orthorhombic AuBa [Pnma, no. 62] | r²SCAN | single-axis rms displacement u_rms (Ba, 298 K) 0.127 Å | single-axis rms displacement u_rms (Au, 298 K) 0.140 Å
orthorhombic AlGaNiRh [Pmmm, no. 47] | r²SCAN | mean Bader atomic volume of nickel 13.9 Å^3 | mean Bader atomic volume of rhodium 19.4 Å^3 | mean Bader atomic volume of gallium 12.0 Å^3 | mean Bader atomic volume of aluminum 5.6 Å^3
orthorhombic BaFeO4Y [Pnma, no. 62] | r2SCAN+U | minimum iron–oxygen bond distance d_min 1.86 Å | minimum yttrium–oxygen bond distance d_min 2.24 Å | minimum barium–oxygen bond distance d_min 2.71 Å
δ′-O3SiSr, O vacancy, Wyck. 4e, frac. coords 0.4 0.63 0.55, defect's lowest-energy growth limit | r2SCAN with HSE06 band edges (remark: further charges may be stable) | defect formation enthalpy with the Fermi energy at midgap 0.54 eV
InO [I4/mmm], O vacancy | r2SCAN with HSE06 band edges (remark: further charges may be stable) | (2+/0) CTL above the VBM 1.36 eV | (2+/0) CTL below the CBM 0.27 eV
tetragonal Al2SSe2 [I41md, no. 109] | r2SCAN+rVV10 | single-axis rms displacement u_rms (Al, 0 K) 0.054 Å | single-axis rms displacement u_rms (Se, 0 K) 0.045 Å | single-axis rms displacement u_rms (S, 0 K) 0.067 Å
triclinic Co9FeO20 [P-1, no. 2] | HSE06 | maximum absolute local magnetic moment on Fe (atomic-sphere integration) 3.35 μ_B | maximum absolute local magnetic moment on Co (atomic-sphere integration) 1.04 μ_B | maximum absolute local magnetic moment on O (atomic-sphere integration) 0.12 μ_B
SrSc2Mg9 [R-3m] | r²SCAN | 11 component of the elastic stiffness tensor in Voigt notation 76.1 GPa | 12 component of the elastic stiffness tensor in Voigt notation 22.2 GPa | 13 component of the elastic stiffness tensor in Voigt notation 19.3 GPa | 33 component of the elastic stiffness tensor in Voigt notation 76.5 GPa | 44 component of the elastic stiffness tensor in Voigt notation 26.3 GPa | 14 component of the elastic stiffness tensor in Voigt notation 2.8 GPa
trigonal Cl6HfLiTl [P-31c, no. 163] | r2SCAN+rVV10 | hole effective mass in the ab plane 0.98 m_0 | effective mass of holes in the c direction 0.59 m_0
trigonal BiCs3O9Ta2 [P-3m1, no. 164] | SCAN (remark: doubtful: it includes the strain energy of another functional's geometry) | formation energy per atom -2.1 eV atom⁻¹
triclinic MnC12N4H8Se2Cl2 [P-1, no. 2] | r2SCAN+rVV10 (remark: without LO-TO splitting) | highest optical phonon frequency at Γ 3211 cm-1
tetragonal PdSn8Sr2 [P4/mmm, no. 123] | r²SCAN | strontium 4d density of states at the Fermi energy per eV per strontium atom 0.25 | palladium 4d density of states at the Fermi energy per eV per palladium atom 0.21 | tin 5s density of states at the Fermi energy per eV per tin atom 0.066 | tin 5p density of states at the Fermi energy per eV per tin atom 0.31
monoclinic Ag3P7Si [P21/m, no. 11], CB electrons | HSE06 + spin-orbit coupling | thermopower at 900 K for a doping level of 1e+18 cm⁻³ -554 μV/K | thermopower at 900 K for a doping level of 1e+19 cm⁻³ -435 μV/K | thermopower at 900 K for a doping level of 1e+20 cm⁻³ -246 μV/K | thermopower at 900 K for a doping level of 1e+21 cm⁻³ -90 μV/K
CrCm2SbO7 [Imma] | r2SCAN+U | chromium site moment 2.51 μ_B
lacunar spinel GaV4Se8 [F-43m] | AM05 | V/N 19 Å³/atom [expt.: volume = 20.02 Å³/atom (diffraction)]
monoclinic AgInSTe [Cc, no. 9] | r2SCAN+rVV10 | root-mean-square displacement of tellurium atoms along a at 298 K 0.134 Å | b-axis RMS displacement of Te at 298 K 0.132 Å | √⟨u_c²⟩ of Te at 298 K 0.153 Å | root-mean-square displacement of sulfur atoms along a at 298 K 0.136 Å | b-axis RMS displacement of S at 298 K 0.135 Å | √⟨u_c²⟩ of S at 298 K 0.129 Å